r²SCAN gives Co3B in Pnma a magnetization of 1.34 T and a P(E_F) of -62 %. In the lab, it shows a saturation moment per atom of 0.833 μB (Fe3C type).

r²SCAN predicts that Ag5F2 in C2/m has a mean ε2 over 800–2500 nm (interband only, no Drude term) of 6.2.

HSE06 gives Ca5Ge3O in I4/mcm a maximum absolute local magnetic moment on Ge (atomic-sphere integration) of 0.14 Bohr magnetons.

r²SCAN gives Ni7SnSb2 in I4/mmm an interband ε_2 at 0.5 eV of 113, an interband ε_2 at 0.75 eV of 85, an interband ε_2 at 1 eV of 48, an interband ε_2 at 1.25 eV of 34, an interband ε_2 at 1.5 eV of 28 and an interband ε_2 at 2 eV of 15.

r2SCAN+rVV10 gives fcc Au (111)/antiperovskite Sr3BiN (110) a shortest nearest-neighbor distance across the interface of 2.94 Å.

r²SCAN predicts that the (10-10) surface of DyAgPb in P63mc (ending in half a plane of Dy over AgPb) has an out-of-plane displacement of outer dysprosium atoms (positive away from the slab centre) of -0.59 Å.

Stillinger-Weber (force field) predicts that Zn5S2SeTe2 in R3m has a minimum optical phonon frequency ω_min at the Γ point (imaginary modes negative) of 42.54 1/cm.

r²SCAN predicts that the (112) surface plane of Be2SnSiP4 in I-4 (remark: may be polar) has an E_surf of 1.20 J m⁻².

r²SCAN predicts that wurtz-stannite AgCd2GaS4 (-4.5% biaxial strain in the (001) plane) has a volume per atom of 22.3 A^3/atom. As measured, unstrained AgCd2GaS4 (Pmn21) has a volume of 23.30 Å³/atom (293 K, diffraction).

r²SCAN predicts that Ba6YCu3O11 in Cm has a log-log slope of magnetic moment versus volume of 2.56 and a modulus of hydrostatic compression of 82.1 GPa.

r²SCAN predicts that ScSbO3 in R3m has a compression modulus of 88 GPa.

r2SCAN+rVV10 gives Sr3PtBi3 in C2/m a D(E_F) of 0.41 per eV per atom.

r2SCAN+rVV10 with HSE06 band edges predicts that Ni (001) in contact with wurtzite-type AlN (10−10) has a Schottky barrier to the conduction band of 3.19 eV.

r2SCAN+rVV10 gives amorphous La39Hf33Zr28 oxynitride with 43% N (remark: a learned potential made the glass; this method failed its lab check; its conductivities tend to be low) a κ_AF at 300 K of 0.737 W/(m K) and a thermal diffusivity a (T = 300 K) of 0.340 mm²/s.

r2SCAN+rVV10 with HSE06 band edges predicts that I-43d Bi4Ge3O12(100) on I4/m XeIF7(001) has a ΔE_v (film relative to the substrate) of 2.46 eV and a ΔE_c (film relative to the substrate) of 2.35 eV.

r²SCAN predicts that Y3Mg3PtAl2 in P-62m has a V_zz at the Y nucleus of -3.64 ×10²¹ V/m², an Y-site field-gradient asymmetry parameter of 0.35, a V_zz at the Mg nucleus of 0.36 ×10²¹ V/m², a Mg-site field-gradient asymmetry parameter of 0.24, a magnitude of the Mg quadrupole coupling constant of 1.76 MHz and a Mg NQR frequency ν_NQR (highest line) of 0.521 MHz.

r2SCAN+D3(BJ) predicts that NbSnS2Se2 in R3m (at 3 GPa) has a volume per atom of 20.9 A^3/atom.

GGA-PBEsol predicts that TaMoIr2 in Pmmm has a minimum optical phonon frequency ω_min at the Γ point (imaginary modes negative) of 103.3 1/cm, an electron-phonon mass enhancement parameter λ of 0.529 and an electron mean free path λ (300 K) of 7.240 nm.

r²SCAN gives RuZn5 in Immm a real part of the dielectric constant at a wavelength of 633 nm of 6.0 and an ε_2 at 633 nm of 14.

r²SCAN predicts that a-SiO2/largely crystalline HfO2 with a layer of (Al,Mg)O_x, Al:Mg = 50:50 (remark: a learned potential made the glass) has a V_t shift of -0.264 V, an extra thickness of 1.737 Å and an excess energy per cation over the crystalline oxide of 0.281 eV.

r2SCAN+SOC gives the (100) surface plane of Hf2RuSi2 in P4/mbm (12.5 Å film) a calculated E_g of 0.00 eV.

r²SCAN gives the (110) surface plane of Sr2Ta2O7 in Cmcm (terminated by SrO over O, from the bulk band edges) a surface EA of 2.01 eV.

r2SCAN+rVV10 gives C20H20N6O8Zn in P-1 a number of electrons in occupied 2p states per N atom of 3.6, a N 2p-band center vs. VBM (occupied states) of -3.71 eV, a number of electrons in occupied 1s states per H atom of 0.6 and a H 1s-band center vs. VBM (occupied states) of -6.00 eV.

r²SCAN predicts that Pd4Ga3 in R-3 (remark: metallic, and in good metals electrons carry most of the heat) has a bulk modulus divided by modulus of rigidity of 5.79, a longitudinal sound velocity of 4.26 km s⁻¹, a transverse sound velocity of 1.60 km s⁻¹, an average speed of sound of 1.81 km s⁻¹, a Debye temperature (Θ_D) of 219 K and a minimum lattice contribution to the thermal conductivity of 0.69 W/(m K).